{"compound": "AgCuCrF6", "space_group": "C2/c, No. 15", "method": "r2SCAN+U", "electrons per atom (filled shells, Ag 4d)": 9.9, "band centre from the valence band top (filled shells, Ag 4d) [eV]": -0.77, "electrons per atom (filled shells, Cu 3d)": 9.1, "band centre from the valence band top (filled shells, Cu 3d) [eV]": -4.34, "electrons per atom (filled shells, Cr 3d)": 3.9, "band centre from the valence band top (filled shells, Cr 3d) [eV]": -2.84}
{"compound": "Cs2Ba3Cu2Sb2S10", "space_group": "C2/m, No. 12", "method": "r2SCAN+rVV10", "rms displacement at 298 K (Cu, a) [Å]": 0.158, "rms displacement at 298 K (Cu, b) [Å]": 0.125, "rms displacement at 298 K (Cu, c) [Å]": 0.134, "rms displacement at 298 K (Sb, a) [Å]": 0.109, "rms displacement at 298 K (Sb, b) [Å]": 0.109, "rms displacement at 298 K (Sb, c) [Å]": 0.116}
{"compound": "corundum-type Mg4Ta2O9", "space_group": "P-3c1", "method": "r²SCAN", "cohesive energy with spin-orbit coupling [eV/atom]": 6.26}
{"compound": "MgGa2SiN4", "space_group": "Pmn21", "system": "B on Si's site", "method": "r2SCAN, against HSE06's band edges", "defect's acceptor level, above the valence-band top [eV]": 1.28, "defect's deepest level, from the nearer band edge [eV]": 1.28}
{"compound": "Ba3AlP3", "space_group": "Pnma, No. 62", "method": "r2SCAN+rVV10", "gap slope with pressure [meV/GPa]": -65.0, "calculated gap slope with log volume [eV]": 2.45, "calculated least direct gap slope with log volume [eV]": 2.18, "hydrostatic bulk modulus [GPa]": 37.7}
{"compound": "Mn2NbS6", "space_group": "C2/m, No. 12", "system": "neutral missing Nb atom, Nb-rich", "method": "r²SCAN", "formation energy [eV]": 5.2}
{"compound": "Sr6SeS5", "space_group": "C2/m, No. 12", "system": "S antisite on the Se site, at the chemical potential limit most favorable to the defect", "method": "r2SCAN+rVV10 with HSE06 band edges", "formation energy with Fermi level at valence band top (charge 0) [eV]": -0.03}
{"compound": "HfNi2Si2", "space_group": "I4/mmm", "method": "HSE12s", "calculated band gap [eV]": 0.0}
{"compound": "amorphous C63H22Si8N7 at 1.987 g/cm³", "method": "r2SCAN+rVV10", "remark": "a learned potential made the glass; this method failed its lab check; its conductivities tend to be low", "Allen-Feldman thermal conductivity (100 K) [W/(m K)]": 0.361, "Allen-Feldman thermal conductivity (150 K) [W/(m K)]": 0.575, "Allen-Feldman thermal conductivity (200 K) [W/(m K)]": 0.755, "Allen-Feldman thermal conductivity (250 K) [W/(m K)]": 0.901, "Allen-Feldman thermal conductivity (400 K) [W/(m K)]": 1.19, "Allen-Feldman thermal conductivity (500 K) [W/(m K)]": 1.29}
{"compound": "wurtzite-stannite Cu2HgGeS4", "space_group": "Pmn21", "system": "Mg on Cu's site", "method": "HSE", "remark": "further charges may be stable", "transition level above valence band (+1/0) [eV]": 1.18, "transition level below conduction band (+1/0) [eV]": 0.01}
{"compound": "Ga8Ge", "space_group": "Fmmm, No. 69", "method": "r²SCAN", "reflectance (450 nm) [%]": 87, "reflectance (550 nm) [%]": 87, "reflectance (633 nm) [%]": 88, "reflectance (650 nm) [%]": 88}
{"compound": "zinc-blende AlP", "space_group": "F-43m, No. 216", "method": "r²SCAN", "refractive index": 2.706, "measured": "refractive index = 3 (zincblende, 298 K)"}
{"compound": "Hf2MnVPt4", "space_group": "Cmmm, No. 65", "system": "using the Mo2MnVPt4 cell parameters", "method": "DFT-LDA", "magnetic moment [μB/atom]": 0.3}
{"compound": "Ba2FeTaO6", "space_group": "Fm-3m", "method": "r2SCAN+U and HSE06", "electronic permittivity": 4.83, "ionic permittivity": 42.7, "refractive index": 2.20, "birefringence": 0.000, "reflectance below the gap": 0.140, "electronic polarisability [Å³ per formula unit]": 17.9}
{"compound": "RbPrTe4", "space_group": "P4/nbm, No. 125", "method": "r2SCAN+rVV10", "rms displacement along one axis at 0 K (Rb) [Å]": 0.056, "rms displacement along one axis at 0 K (Pr) [Å]": 0.038, "rms displacement along one axis at 0 K (Te) [Å]": 0.043}
{"compound": "Re6OsIr", "space_group": "Pmm2, No. 25", "method": "r²SCAN", "shear modulus [GPa]": 221, "Young's modulus [GPa]": 561}
{"compound": "ZnSe2(100) [Pa-3] covered by Ba3P4(100) [Fdd2]", "method": "r2SCAN+rVV10", "shortest distance across [Å]": 2.34}
{"compound": "RbGa3", "space_group": "I-4m2, No. 119", "method": "r²SCAN", "formation energy [eV/atom]": -0.2}
{"compound": "Fe4O(PO4)2", "space_group": "P21/c", "method": "r2SCAN+U", "remark": "without LO-TO splitting", "highest zone-center phonon [cm-1]": 1131}
{"compound": "Cs2HfBr4F2", "space_group": "I4/mmm", "method": "r2SCAN+rVV10", "electron density of states mass [m_e]": 3.3, "effective density of conduction states at 300 K [per cm³]": 1.5e+20, "distance to the next conduction band [eV]": 1.16, "hole mass [m_e]": 1.3, "hole density of states mass [m_e]": 2.5, "effective density of valence states at 300 K [per cm³]": 1e+20}
{"compound": "RbBaSrO6I", "space_group": "R3, No. 146", "system": "using the CsBaSrO6I cell parameters", "method": "r²SCAN", "remark": "without LO-TO splitting", "highest zone-center phonon [cm-1]": 684}
{"compound": "Y3Cu3Sb4", "space_group": "I-43d, No. 220", "system": "holes", "method": "HSE06 + spin-orbit coupling", "highest power factor over relaxation time (300 K) [×10¹⁰ W/(m K² s)]": 9.2, "highest power factor over relaxation time (600 K) [×10¹⁰ W/(m K² s)]": 23, "highest power factor over relaxation time (900 K) [×10¹⁰ W/(m K² s)]": 38}
{"compound": "La2BiAs", "space_group": "P6_3/mmc, No. 194", "method": "r2SCAN+rVV10", "wavelength (dip in reflectance) [nm]": 410, "reflectance (dip in reflectance) [%]": 35}
{"compound": "AgGe2P3", "space_group": "Cc, No. 9", "method": "r²SCAN", "density [g/cm³]": 4.595, "mean distance to the nearest neighbour [Å]": 2.334, "lattice constant a [Å]": 6.712, "lattice constant b [Å]": 11.74, "lattice constant c [Å]": 6.685, "β of the conventional cell [°]": 108.2}
{"compound": "CaFeScO4", "space_group": "P2_1/m, No. 11", "method": "r2SCAN+U", "bulk modulus [GPa]": 167}
{"compound": "Li3Sb(100) [Fm-3m] covered by Ag(100) [Fm-3m], lattice match 3", "method": "r2SCAN+rVV10", "remark": "this method failed a lab check: work of separation", "work of separation [J/m²]": 1.17}
{"compound": "Sr2Ga2Si", "space_group": "C2/m", "method": "r²SCAN", "field gradient Vzz (Si) [×10²¹ V/m²]": -1.92, "field gradient's asymmetry (Si)": 0.05}
{"compound": "β-Si3N4", "system": "Zr-on-Si substitution", "method": "HSE", "remark": "some electrons of Zr_Si(-2) may be the host's own; shallow levels aren't counted", "lowest stable charge [e]": -2}
{"compound": "InSe3", "space_group": "P1, No. 1", "method": "rVV10", "calculated smallest direct gap [eV]": 0.440}
{"compound": "LiBeN2H5F4", "space_group": "Pna2_1, No. 33", "method": "r²SCAN", "elastic constant (C11) [GPa]": 67.6, "elastic constant (C12) [GPa]": 23.4, "elastic constant (C13) [GPa]": 28.4, "elastic constant (C22) [GPa]": 45.7, "elastic constant (C23) [GPa]": 29.8, "elastic constant (C33) [GPa]": 66.8}
{"compound": "P-62m Pd2Si(11-21) on Cmcm ZrSi2(010)", "method": "r2SCAN+rVV10", "work of separation [J/m²]": 2.90, "shortest distance across [Å]": 2.42, "contact potential [eV]": 0.94}
{"compound": "AuCu3-type USn3", "method": "r²SCAN", "volume [Å³/atom]": 26, "measured": "volume = 24.75 Å³/atom (diffraction)"}